Calculated properties

Within r2SCAN+rVV10, C7H10BrNO4S (No. 2) is found to have an average volume per atom of 10 Å³ per atom. Experimentally, it has a volume of 10.61 Å³/atom (298 K, diffraction).
Within r2SCAN, Sr2As2O7 (No. 12) is found to have an average volume per atom of 16 Å³ per atom.
Within r2SCAN+rVV10, TlSO2Br (No. 59) is found to have an average volume per atom of 23 Å³ per atom.
Within r2SCAN, Ca2PdAl6 (P-3m1) is found to have an average volume per atom of 20 Å³ per atom.
MgMnNb6 (No. 200) (ε_[111] = -1.6%, uniaxial) was studied in MACE-MPA-0 (machine-learned potential), where its average volume per atom equals 18 Å³ per atom.
Nb2MgO6 (No. 136) was studied in r2SCAN, where its average volume per atom equals 11 Å³ per atom. Experiment gives Nb2MgO6 (Pbcn) a volume of 11.31 Å³/atom (diffraction).
Ga2CoMgBa (No. 123) was studied in r2SCAN, where its average volume per atom equals 22 Å³ per atom.
Within r2SCAN, ZnNb3Ta6 (No. 11) is found to have an average volume per atom of 18 Å³ per atom.